DFT results

TPSS run on SnPtSe4, sheet finished: electron affinity = 4.56 eV
r2SCAN run on SiO₂ (silicon dioxide) (I4̄m2, no. 119) finished: K0 = 25 GPa; vs expt.: SiO2 (rutile type, P42/mnm): bulk modulus = 306 GPa (single crystal, Brillouin scattering)
PBEsol run on Ba₃Sr (Fm3̄m, no. 225) finished: computed bandgap energy = 0.00 eV
PBEsol run on half-Heusler hafnium nickel tin finished: unit-cell parameter a = 6.034 angstrom, ρ = 10.76 g/cm³, average nearest-neighbour interatomic distance = 2.613 angstrom, shortest Ni–neighbor distance in the first coordination shell = 2.613 angstrom, distance from Ni to its farthest first-shell neighbor = 2.613 angstrom; vs expt.: a = 6.08 Å (half-Heusler, synchrotron powder XRD), density = 10.5 g/cm³ (AgAsMg type, powder, X-ray density)
HSE06@PBE run on Li₃Sb (lithium antimonide) (Fm3̄m, no. 225) finished: computed minimum vertical band gap = 3.163 eV; vs expt.: Li3Sb (Fm-3m): smallest direct gap = 3.1 eV (film, optical)
HSE06 run on orthorhombic manganese germanium nitride finished: computed min. direct gap = 3.18 eV
PBEsol run on Ga₂AlN₃ (I4̄m2, no. 119) finished: K0 = 194 GPa
HSE06 run on Na₂CrMoS₄ (R3̄m, no. 166) finished: computed bandgap energy = 1.67 eV
LDA run on rock salt strontium telluride (Fm3̄m, no. 225) (remark: without LO-TO splitting) finished: highest Γ-point phonon frequency = 126 1/cm
PBEsol run on fluorite-type PtAl2 (Fm-3m) finished: formation enthalpy = -0.87 eV per atom; vs expt.: formation enthalpy = -252 kJ/mol (quoted from the de Boer and Pretorius compilations)
HSE06 run on CsInMo₂O₈ (P3̄m1, no. 164) finished: computed min. direct gap = 5.75 eV
r2SCAN+rVV10 run on LiZrBi (P4/nmm, no. 129) finished: cell volume per atom = 24.3 Å3/atom
HSE06@PBE run on wurtzite boron phosphide (P6₃mc, no. 186), (101̄0) facet, 5.5 Å thick film finished: surface ionization potential (IP) = 5.87 eV
r2SCAN run on zinc-blende AlAs (F-43m), -3.6% uniaxial strain along [110], other dimensions held (remark: doubtful) finished: effective mass of electrons = 0.31 mₑ; vs expt.: unstrained AlAs (zincblende, F-43m): electron mass = 0.35 m_e (X minimum)
r2SCAN run on VMoBe₄ (P6₃mc, no. 186) finished: ρ = 5.07 g/cm³, energy relative to the most stable decomposition products = -15 meV atom⁻¹, E_coh = 4.56 eV per atom, density of states at the Fermi level = 0.34 per eV per atom
r2SCAN run on Ti₂NbN₂ (I4/mmm, no. 139) finished: ρ = 6.28 g/cm³, E_coh = 6.60 eV per atom, density of states at the Fermi level = 0.67 per eV per atom
r2SCAN run on Li₂CO₃ (lithium carbonate) (P4₂mc, no. 105) finished: ρ = 1.78 g/cm³, energy relative to the most stable decomposition products = 33 meV atom⁻¹, E_coh = 5.21 eV per atom; vs expt.: Li2CO3 (C2/c): density = 2.111 g/cm³ (given as specific gravity)
r2SCAN run on half-Heusler TaRuSb finished: ρ = 11.51 g/cm³, E_coh = 6.06 eV per atom
LDA run on α-tantalum metal finished: average DOS within approximately ±0.4 eV of the Fermi level = 1.244 states/eV per atom
HSE06 run on SnCl₃ (P312, no. 149) finished: computed min. direct gap = 1.97 eV
HSE06@PBE run on KSn₂Br₅ (I4/mcm, no. 140) finished: computed bandgap energy = 3.09 eV
r2SCAN run on RbCu₄TeS₂ (P4/mmm, no. 123) finished: ρ = 5.53 g/cm³, E_coh = 3.50 eV per atom, density of states at the Fermi level = 0.38 per eV per atom
PBEsol run on TiV5As2 (P-4m2) finished: cell volume per atom = 13.1 Å3/atom
PBEsol+DMFT at 600 K with U = 8.3 eV and no U on the anions, paramagnetic run on CoSbOF₅ (P2/c, no. 13), u: 8.3, double counting: following, kelvin: 600 finished: gap in the paramagnetic DMFT spectral function = 1.7 eV, largest PM-state long-lived site magnetic moment along one axis calculated with DMFT = 2.9 Bohr magnetons, largest equal-time local moment along one axis in DMFT = 2.89 Bohr magnetons
PBEsol run on K3AuO (Pm-3m) (remark: doubtful) finished: orientationally averaged effective hole mass (harmonic average) = 1.971 mₑ
r2SCAN run on AgBi₂VO₆ (Cm, no. 8) finished: modulus of rigidity (G) = 18 GPa, modulus of elasticity = 51 GPa
PBEsol run on B₂NP (P3m1, no. 156), at 4.5 GPa (remark: without LO-TO splitting) finished: highest Γ-point phonon frequency = 980 1/cm
PBE+D3(BJ) run on HgPSe₃ (C2/m, no. 12), (001) in-plane biaxial strain of -1% finished: distance from Se to its farthest first-shell neighbor = 2.208 angstrom, out-of-plane strain ε⊥ for the (001) orientation = 0.631 %
PBEsol run on LaCu2 (P6/mmm) finished: lowest zone-center optical phonon frequency (negative if imaginary) = 121.8 1/cm, ρph(300 K) in the ab plane = 15.57 μΩ·cm, e-ph resistivity at 300 K (I ∥ c) = 26.67 μΩ·cm, EPC constant λ = 0.419, electron mean free path at 300 K = 6.467 nm
PBEsol run on Na2AgPb (F-43m) finished: cell volume per atom = 23.0 Å3/atom
PET-OMAD-S (machine-learned potential) run on cubic perovskite RbMgF3 (Pm-3m) finished: K0 = 72 GPa
PBEsol run on C₃Si₅ (P4̄m2, no. 115) finished: lowest zone-center optical phonon frequency (negative if imaginary) = 141.5 1/cm